Computed values

Compound & Symmetry & Case & observed & Theory & Remark & Result \\
\hline
trizinc tellurate & P2₁/c, #14 & - & - & DFT (r2SCAN) & - & E_above_hull 54 meV atom⁻¹; E_coh per atom 3.79 eV/atom; mass per unit volume 6.61 g/cm^3; energy of formation including the spin-orbit interaction -1.411 eV/atom \\
BaLiBO₃ & P2₁/c, #14 & - & - & DFT (r2SCAN) & - & formation energy -2.83 eV/atom \\
SO3 & P21/c & +1.5% biaxial strain in the (001) plane & - & DD-RSH-CAM & - & calculated electronic band gap 10.90 eV \\
intermetallic Pd₂CuSn₄ & R-3m, #166 & pressure: 2 GPa & - & PET-OMAD-S (machine-learned potential) & - & lowest q = 0 optical phonon frequency ν_opt (minus sign if imaginary) 60.93 cm⁻¹ \\
Rb₂CaMnBr₆ (rubidium calcium manganese bromide) & R-3, #148 & - & - & hybrid DFT (HSE06) & - & largest absolute integrated magnetization in any Mn atomic sphere 4.56 μB \\
PuNi3-type Fe₃Th & R-3m, #166 & - & - & DFT (r2SCAN) & - & mass per unit volume 10.13 g/cm^3; ΔE vs. competing phases 54 meV atom⁻¹; E_coh per atom 4.93 eV/atom; N(EF) 0.91 per eV per atom \\
Im-3m Ta(110) on Fm-3m HfN(100), fit 2 & - & - & - & r2SCAN+rVV10 & - & separation work 3.02 J/m²; minimum interfacial distance 2.31 Å; ΔΦ (Ta relative to HfN) 2.79 eV \\
SrCuCrS₃ (strontium copper chromium sulfide) & P2₁/m, #11 & - & - & DFT (r2SCAN) & - & strontium phonon band centre 114 cm⁻¹; copper phonon band centre 128 cm⁻¹; chromium phonon band centre 215 cm⁻¹; sulfur phonon band centre 246 cm⁻¹ \\
intermetallic VW & Fd-3m, #227 & +1.5% biaxial (111) strain at constant perpendicular cell length & - & hybrid DFT (HSE06) & - & lowest q = 0 optical phonon frequency ν_opt (minus sign if imaginary) 185.2 cm⁻¹ \\
CsLuO₂ (cesium lutetium oxide) & P6₃/mmc, #194 & - & - & r2SCAN+D3(BJ)-ATM & - & hole effective mass mh* harmonically averaged over directions 1.230 m₀ \\
BiBaO₂Cl & Cmcm, #63 & holes & - & r2SCAN+SOC & - & S (900 K, doping 1e+18 cm⁻³) 764 uV/K; S (900 K, doping 1e+19 cm⁻³) 565 uV/K; S (900 K, doping 1e+20 cm⁻³) 367 uV/K; S (900 K, doping 1e+21 cm⁻³) 167 uV/K \\
intermetallic Sc₂Rh₃In & P-3m1, #164 & - & - & DFT (r2SCAN) & - & plasma frequency along the a axis 2.2 eV; c-axis plasma frequency 2.1 eV \\
Mn₅CrO₈ (manganese chromium oxide) & C2/m, #12 & - & - & r2SCAN+U & - & G-modulus 52.8 GPa; Young's modulus 143 GPa; ν 0.35; mass per unit volume 4.85 g/cm^3; bulk modulus 160 GPa; universal anisotropy index A^U 0.96 \\
Si & Fd-3m & H migration by the interstitial mechanism, diamond-cubic, charge +1 & - & hybrid DFT (HSE06) & - & migration barrier in all three dimensions 0.51 eV \\
C-type yttrium(III) oxide & - & pair made of a F dopant on an O site and a vacancy on the Y sublattice (F_O–V_Y) & - & hybrid DFT (HSE06) & - & E_bind (positive means attraction) for (F_O-V_Y)⁻² formed from F_O⁺¹ + V_Y⁻³ 1.49 eV \\
NaGdCl₄ (sodium gadolinium chloride) & P-1, #2 & - & - & r2SCAN+rVV10 & - & dE_g/dP 15.5 meV/GPa; calculated volume deformation potential of the band gap aV -0.37 eV; calculated aV (lowest direct gap) -0.37 eV; slope of ln(magnetic moment) vs. ln(volume) 0.00; bulk modulus 24.1 GPa \\
V₂Ru₅AlB₂ (vanadium ruthenium aluminum boride) & P4/mbm, #127 & - & - & DFT (r2SCAN) & - & formation energy -0.48 eV/atom \\
Rb₂Sc₂TiS₆ (rubidium scandium titanium sulfide) & C2/m, #12 & - & - & r2SCAN+rVV10 & - & ⟨V_Bader⟩(Rb) 27.0 Å^3; ⟨V_Bader⟩(Sc) 10.0 Å^3; ⟨V_Bader⟩(Ti) 9.0 Å^3; ⟨V_Bader⟩(S) 30.0 Å^3 \\
intermetallic PdCu₂Al₃ & P4/mmm, #123 & ε_biax = -1.6% in the (001) plane & - & r2SCAN-L & doubtful & strain energy 1.551 meV atom⁻¹ \\
C₁₇H₁₂MnNO₄ & P-1, #2 & - & - & r2SCAN+rVV10 & - & formation energy -0.22 eV/atom \\
Pt₆Ba₂SiP & R-3m, #166 & - & - & DFT (r2SCAN) & - & absorption cross section per particle volume (C_abs/V) for a small sphere immersed in water, 400 to 700 nm 16 μm²/μm³; absorption cross section per particle volume (C_abs/V) for a small sphere immersed in water, 700 to 1350 nm 6.8 μm²/μm³ \\
intermetallic Ti₃Bi₂ & R-3m, #166 & (10-11) surface plane, terminated by Bi over Ti & - & DFT (r2SCAN) & - & mean in-plane tensile surface stress 0.0 N/m \\
Ca₃Mg₂FeC₆O₁₈ & P-1, #2 & - & - & r2SCAN+U and HSE06 & - & vibrational frequency with the highest IR intensity 1428 cm⁻¹; integrated molar absorption coefficient of the strongest IR band 8035 km/mol; combined IR intensity of all vibrational modes 22477 km/mol; highest polar LO phonon frequency 1587 cm⁻¹ \\
ordered Sr₀.₅Ca₀.₅FeAsF & P4mm, #99 & - & - & DFT (r2SCAN) & - & specific isochoric heat capacity cv at T = 298 K 0.431 kJ/(kg K) \\
rock-salt calcia & - & - & smallest direct gap 6.88 eV (NaCl type, single crystal, 2 K, direct gap at X point) & HSE12 & - & calculated smallest direct gap 6.257 eV; hole effective mass mh* harmonically averaged over directions 0.840 m₀ \\
tantalum disilicide & Fddd, #70 & - & TaSi2 (P6422): bulk modulus 192.5 GPa (295 K, resonant ultrasound spectroscopy) & PET-OMat-S (machine-learned potential) & - & incompressibility 179 GPa \\
intermetallic Sr₂Ca₂Au₃ & R-3m, #166 & - & - & DFT (r2SCAN) & - & mean Bader effective charge QB of Sr 1.27 e; mean Bader effective charge QB of Ca 1.35 e; mean Bader effective charge QB of Au -1.75 e \\
iron platinum & Pm-3m, #221 & - & FePt (P4/mmm): volume 13.70 Å³/atom (diffraction) & DFT (PBEsol) & not the ground state & volume 13.8 Å³ per atom \\
intermetallic MgAg₂In & Fm-3m, #225 & - & - & DFT (r2SCAN) & - & number of electrons in occupied 4d states per Ag atom 9.8; centroid of the occupied Ag 4d PDOS (EF = 0) -5.61 eV; number of electrons in occupied 5s states per In atom 1.4; centroid of the occupied In 5s PDOS (EF = 0) -6.29 eV; number of electrons in occupied 5p states per In atom 3.2; centroid of the occupied In 5p PDOS (EF = 0) -3.13 eV \\
intermetallic Sc₂RuCu & Fm-3m, #225 & - & - & DFT (r2SCAN) & - & calculated electronic band gap 0.00 eV \\
Cs₂Pt₃USe₆ (cesium platinum uranium selenide) & Fmmm, #69 & - & - & r2SCAN+rVV10 & - & number of electrons in occupied 5p states per Cs atom 6.0; centroid of the occupied Cs 5p PDOS (E_VBM = 0) -8.80 eV; number of electrons in occupied 5d states per Pt atom 8.7; centroid of the occupied Pt 5d PDOS (E_VBM = 0) -2.97 eV; number of electrons in occupied 6d states per U atom 2.5; number of electrons in occupied 5f states per U atom 2.9 \\
intermetallic Zr₆Ni₁₆Ga₇ & Fm-3m, #225 & - & - & DFT (r2SCAN) & - & reflectivity at 450 nm 54 %; reflectivity at 550 nm 56 %; reflectivity at 633 nm 62 %; reflectivity at 650 nm 61 % \\